compound, space group, case, experiment, functional, remark, result
CsSCN, Pnma, -, "Debye temperature = 132 K (from elastic constants, from room-temperature ultrasonic elastic constants)", BEEF-vdW, -, longitudinal speed of sound 2.41 km/s; transverse speed of sound 1.19 km/s; Debye temperature 125 K
Sr8PtAu2N, P2/m, -, -, r2SCAN meta-GGA, -, "electrons per atom (filled shells, Pt 5d) 9.6; band centre from the Fermi level (filled shells, Pt 5d) -2.97 eV; electrons per atom (filled shells, Au 5d) 9.9; band centre from the Fermi level (filled shells, Au 5d) -4.75 eV; electrons per atom (filled shells, N 2p) 4.9; band centre from the Fermi level (filled shells, N 2p) -2.09 eV"
Na3Cu3P2, R-3m, -, -, r2SCAN shifted to the HSE06 gap, -, calculated onset above band gap 0.33 eV; efficiency of an ideal solar cell 0.5 μm thick by direct absorption 22.7 %
amorphous Ni0.8Ta0.09Al0.05P0.06 alloy, -, -, -, r2SCAN meta-GGA, a learned potential made the glass, density 9.689 g/cm³; formation energy -0.172 eV/atom
Cu2MoCl6, R3, -, -, r2SCAN+D3(BJ), -, lattice constant a 6.248 Å; lattice constant c 17.32 Å; density 3.708 g/cm³; mean distance to the nearest neighbour 2.230 Å
LuNb3O6, P6322, -, -, r2SCAN meta-GGA, -, electronic permittivity by r2SCAN 8.44
Mg4Pt15Sn, P4/mmm, -, -, r2SCAN meta-GGA, -, states at Fermi level with spin-orbit coupling 0.87 per eV per atom
Ag2ZnSiTe4, I-4, -, -, r2SCAN meta-GGA, -, elastic constant C13 40.72 GPa; elastic constant C33 58.92 GPa; elastic constant C44 24.78 GPa; Poisson's ratio (Hill average) 0.333; longitudinal speed of sound in a polycrystal 3.531 km/s; transverse speed of sound in a polycrystal 1.768 km/s
CaYPtGa, Amm2, -, -, r2SCAN meta-GGA, -, "electrons per atom (filled shells, Ga 4p) 2.7; band centre from the Fermi level (filled shells, Ga 4p) -2.06 eV"
Zr2PdPtSn2, Pm, -, -, r2SCAN meta-GGA, -, hole mass (along b) 0.79 m_e; hole mass (at 2° from a) 0.80 m_e; hole mass (at 2° from the normal to the ab plane) 0.87 m_e
CdSiN2, Pna21, -, -, r2SCANh, -, volume 11.8 Å³ per atom
CsAmMo2O8, Pccm, -, -, r2SCAN shifted to the HSE06 gap, -, refractive index at 589 nm (along a) 1.97; refractive index at 589 nm (along b) 1.93; refractive index at 589 nm (along c) 1.93
TiNi2, Cmcm, "+2% uniaxial strain along [010], other dimensions held", -, r2SCAN meta-GGA, -, mean distance to the nearest neighbour 2.462 Å; shortest distance from Ni to its first shell of neighbours 2.462 Å; longest distance from Ni to its first shell of neighbours 2.813 Å
C19H16AuClN2, Cc, -, -, r2SCAN+rVV10, -, "electrons per atom (filled shells, C 2p) 2.8; band centre from the valence band top (filled shells, C 2p) -4.88 eV; electrons per atom (filled shells, Cl 3p) 5.6; band centre from the valence band top (filled shells, Cl 3p) -1.98 eV"
MnGeO4, Cmmm, temperature: 300, -, r2SCAN meta-GGA, -, share of the heat-carrying phonons' scattering that is by four-phonon collisions at 300 K by the Boltzmann equation in r2SCAN 3.7 %; free path beyond which half of the heat is carried at 300 K by the Boltzmann equation in r2SCAN 73.6 nm
La2Cu2I, P-6m2, in the unit cell of La2Ni2I, -, SCAN, -, density of states within about 0.2 eV of the Fermi level 0.577 states/eV per atom